DFT results

chalcopyrite ZnSiAs2 (I-42d) by DSH → calculated band gap 1.74 eV [measured: band gap 1.74 eV (experimental pseudodirect gap quoted from Landolt-Börnstein)]
Na2AgAs (Cmcm) by r2SCAN meta-GGA → rms displacement along one axis at 298 K (Na) 0.160 Å, rms displacement along one axis at 298 K (Ag) 0.128 Å, rms displacement along one axis at 298 K (As) 0.116 Å
Y2NiSn3 (Cm) by r2SCAN meta-GGA → elastic constant (C46) -21.4 GPa
CaFeNiAs2 (I-4m2) by GGA-PBEsol (remark: not the ground state) → bulk modulus 90 GPa
Ca2PdAs2 (C2/m) by r2SCAN meta-GGA → states at the Fermi level per eV per atom of its element (Ca 3d) 0.16, states at the Fermi level per eV per atom of its element (Pd 4d) 0.068, states at the Fermi level per eV per atom of its element (As 4s) 0.029, states at the Fermi level per eV per atom of its element (As 4p) 0.21
ZrSeS (P3m1) by HSE06 with spin–orbit coupling → undoped conductivity over relaxation time (a, 600 K) 0.00013 ×10¹⁸ per Ω m s, undoped conductivity over relaxation time (a, 900 K) 0.012 ×10¹⁸ per Ω m s, undoped conductivity over relaxation time (c, 600 K) 4.1e-05 ×10¹⁸ per Ω m s, undoped conductivity over relaxation time (c, 900 K) 0.0040 ×10¹⁸ per Ω m s
Fe5Al4Si (P4/mmm), double counting: fixed, bands: r2scan, kelvin: 600 by r²SCAN+DMFT at 600 K with a fixed double counting, paramagnetic → paramagnet's gap by DMFT 0.0 eV, paramagnet's largest lasting local moment along one axis by DMFT 1.44 μB, largest instantaneous local moment along one axis by DMFT 2.05 μB
La2SnSe5 (Pbam) by r²SCAN+rVV10 → sunlight absorbed by an opaque piece 67 %, daylight through a 10 nm film 50 %, width of hyperbolic range 0.00 eV, mean interband ε2 from 800 to 2500 nm 5.7
(111)-oriented MgCu5 surface (F-43m) by r2SCAN meta-GGA → surface energy 1.40 J/m²
(100)-oriented YAlGeO5 surface (Pbam), top layer 2 O, then Ge, 2 O, Y and Al2O2, from the bulk band edges by HSE06 hybrid DFT → surface electron affinity 2.83 eV
cesium trivanadate (P21/m), calculated at 300 K by r2SCAN meta-GGA → median free path (heat carriers) 7.4 nm, median speed (heat carriers) 1.8 km/s, median lifetime (heat carriers) 5.9 ps
moganite (silica) by HSE12s → calculated smallest direct gap 8.311 eV [measured: SiO2 (P42/mnm): optical gap 8.75 eV (single crystal, 290 K, optical absorption threshold)]
AcPdPtO6 (P-31c) by r2SCAN meta-GGA → states at the Fermi level per eV per atom of its element (Pd 4d) 0.37, states at the Fermi level per eV per atom of its element (Pt 5d) 1.44, states at the Fermi level per eV per atom of its element (Ac 6d) 0.071, states at the Fermi level per eV per atom of its element (Ac 5f) 0.056, states at the Fermi level per eV per atom of its element (O 2p) 0.49
MgZnSe2 (Cm), hole transport by r²SCAN with spin–orbit coupling → Seebeck coefficient at 900 K (doping 1e+18 per cm³) 714 μV/K, Seebeck coefficient at 900 K (doping 1e+19 per cm³) 516 μV/K, Seebeck coefficient at 900 K (doping 1e+20 per cm³) 321 μV/K, Seebeck coefficient at 900 K (doping 1e+21 per cm³) 149 μV/K
Cs2AuHgCl (P4/nmm) by r²SCAN+rVV10 → nearest neighbours (Au–Hg) 3.01 Å, nearest neighbours (Cs–Cl) 3.38 Å
chalcopyrite GaAlAs2 (I-42d), aluminum interstitial (Al(i)) by HSE06 hybrid DFT (remark: further charges may be stable) → transition level above valence band (+1/0) 2.05 eV, transition level below conduction band (+1/0) 0.03 eV